| Crystal | Symmetry | System | Theory | Remark | Result | observed |
|---|---|---|---|---|---|---|
| YSbS | P4/nmm, tetragonal | - | PET-OMAD-S (machine-learned potential) | - | formation energy -1.47 eV per atom | - |
| ScFe<sub>4</sub>Al | F-43m, cubic | - | DFT-r2SCAN | - | permittivity at 633 nm (ε1) -3.4; permittivity at 633 nm (ε2) 19 | - |
| Ba<sub>2</sub>IrZn | R3m, rhombohedral | - | r2SCAN+rVV10 | - | elastic constant (C11) 59.0 GPa; elastic constant (C12) 34.2 GPa; elastic constant (C13) 6.7 GPa; elastic constant (C33) 21.7 GPa; elastic constant (C44) 1.6 GPa; elastic constant (C14) 0.8 GPa | - |
| MnRuAs | P-62m, hexagonal | - | DFT-r2SCAN | - | calculated band gap 0.00 eV | - |
| EuIrGe<sub>3</sub> | I4mm, tetragonal | - | DFT-r2SCAN | - | shear modulus 48.0 GPa; Young's modulus 124 GPa; Poisson ratio 0.30; density 9.48 g/cm³; hydrostatic bulk modulus 102 GPa; universal anisotropy index 0.10 | bulk modulus 100 GPa (powder, 295 K, synchrotron XRD to 38 GPa in neon) |
| LiPbAcS3 | P21/m | - | r2SCAN+rVV10 | - | volume 25.5 Å³ per atom | - |
| Ca<sub>3</sub>RhN<sub>3</sub> | Cmcm, orthorhombic | - | DFT-r2SCAN | - | electrons per atom (filled shells, Rh 4d) 7.5; band centre from the Fermi level (filled shells, Rh 4d) -4.05 eV; electrons per atom (filled shells, N 2p) 4.5; band centre from the Fermi level (filled shells, N 2p) -3.41 eV | - |
| Cm<sub>6</sub>TeO<sub>12</sub> | R-3, rhombohedral | - | DFT-r2SCAN | - | bulk modulus 139 GPa | - |
| HfFeSb | F-43m, cubic | partner: sapphire(0001) | a learned potential, on a structure that it relaxed and DFT didn't | - | work of adhesion to sapphire(0001) by a learned potential, on a structure that it relaxed and DFT didn't 2.71 J/m² | - |
| KCd<sub>2</sub>Zn<sub>2</sub>P<sub>3</sub> | R-3m, rhombohedral | - | DFT-r2SCAN | - | elastic constant (C11) 124 GPa; elastic constant (C12) 36.3 GPa; elastic constant (C13) 22.6 GPa; elastic constant (C33) 72.2 GPa; elastic constant (C44) 19.3 GPa; elastic constant (C14) 4.0 GPa | - |
| Y<sub>2</sub>TeSe<sub>2</sub> | Immm, orthorhombic | vacancy on the Te sublattice (V<sub>Te</sub>) | r2SCAN+rVV10 with HSE06 band edges | further charges may be stable | zero phonon line (hole capture at charge +1) 1.48 eV; relaxation energy (hole capture at charge +1) 0.53 eV; mean phonon energy (hole capture at charge +1) 18 meV; lower bound on the Huang Rhys factor (hole capture at charge +1) 30.3; classical barrier to nonradiative capture (hole capture at charge +1) 0.42 eV; emission peak if radiative (hole capture at charge +1) 0.95 eV | - |
| Tl<sub>2</sub>MnCl<sub>5</sub>Br | I4mm, tetragonal | with the lattice vectors of Cs<sub>2</sub>MnCl<sub>5</sub>Br | PBEsol+DMFT | - | largest lasting moment of a d shell in the paramagnet 3.257 μB; largest instantaneous moment of a d shell 3.466 μB | - |
| SnB<sub>2</sub>S<sub>4</sub> | Cccm, orthorhombic | holes | HSE06+SOC | - | highest power factor over relaxation time (300 K) 13 ×10¹⁰ W/(m K² s); highest power factor over relaxation time (600 K) 27 ×10¹⁰ W/(m K² s); highest power factor over relaxation time (900 K) 39 ×10¹⁰ W/(m K² s) | - |
| Ir<sub>3</sub>Si (101) on top of LiTa<sub>3</sub>O<sub>8</sub> (010) | - | - | r2SCAN+rVV10 | this method failed a lab check: work of separation | work of separation 1.63 J/m² | - |
| Y<sub>2</sub>Pd<sub>4</sub>InGe<sub>3</sub> | P-4m2, tetragonal | - | DFT-r2SCAN | - | unscreened plasma energy of free electrons 4.99 eV; least unscreened plasma energy over polarisations 4.74 eV; lowest plasmon 14.42 eV; plasmonic quality −ε1/ε2 at 633 nm 0.55; sunlight absorbed by an opaque piece 39 %; daylight through a 10 nm film 39 % | - |
| BaCu9Ge4 | I4/mcm | - | DFT-r2SCAN | - | formation energy -0.16 eV per atom | - |
| BaC<sub>4</sub>O<sub>4</sub> | I4/mcm, tetragonal | - | DFT-r2SCAN | - | field gradient Vzz (O) -13.1 ×10²¹ V/m²; field gradient's asymmetry (O) 0.60; quadrupole coupling size (O) 8.14 MHz; highest NQR line (O) 2.30 MHz | - |
| ScNiZn<sub>2</sub> | Cmcm, orthorhombic | - | DFT-r2SCAN | - | formation energy -0.41 eV per atom | - |
| Al2O3 | Pbcn | holes | HSE06+SOC | - | Seebeck coefficient at 900 K (doping 1e+18 per cm³) 869 μV/K; Seebeck coefficient at 900 K (doping 1e+19 per cm³) 671 μV/K; Seebeck coefficient at 900 K (doping 1e+20 per cm³) 474 μV/K; Seebeck coefficient at 900 K (doping 1e+21 per cm³) 284 μV/K | - |
| stannite Cu<sub>2</sub>HgGeTe<sub>4</sub> | I-42m, tetragonal | temperature: 300 | Boltzmann equation in the hybrid HSE06 | k-mesh untested | mean lattice thermal conductivity at 300 K by the Boltzmann equation in HSE06 2.73 W/(m K); lattice thermal conductivity in its worst direction at 300 K by the Boltzmann equation in HSE06 2.30 W/(m K); ratio of the best direction's lattice thermal conductivity to the worst's at 300 K by the Boltzmann equation in HSE06 1.28 | - |
| Ca<sub>2</sub>Pd<sub>3</sub>Si | R-3m, rhombohedral | - | SCAN | - | formation energy -0.86 eV per atom | - |
| NaZn<sub>2</sub>AlS<sub>4</sub> | I-42m, tetragonal | - | vdW-DF3-opt2 | - | formation energy -1.07 eV per atom | - |
| Sc4Co3 | R-3m | - | DFT-r2SCAN | - | mean Bader charge (Sc) 1.34 e; mean Bader charge (Co) -1.78 e | - |
| NaLi<sub>6</sub>BiO<sub>6</sub> | R-3m, rhombohedral | - | DFT-r2SCAN | - | r2SCAN gap without the coupling 2.17 eV | - |